r2SCAN meta-GGA run on Ti4Zr2N3S3 in C2/c, No. 15 finished: plasma frequency = 3.71 eV, rms Fermi velocity = 3.99 ×10⁵ m/s, resistivity times mean free path = 14.7 ×10⁻¹⁶ Ω m², lowest plasma frequency = 2.78 eV, highest plasma frequency = 4.11 eV, resistivity times mean free path along best axis = 12.2 ×10⁻¹⁶ Ω m²
r2SCAN meta-GGA run on Ag2CuZnCl6 in P1 finished: energy above hull = 48 meV/atom, cohesive energy = 2.74 eV/atom, density = 3.93 g/cm³
r2SCAN meta-GGA run on Ba2FeWO6 in Fm-3m finished: volume = 13 Å³/atom [experimental value: volume 13.46 Å³/atom (diffraction)]
WC run on ordered HgS0.25Te0.75 in P3m1, No. 156 (remark: doubtful: it includes the strain energy of another functional's geometry) finished: formation energy = -0.1 eV/atom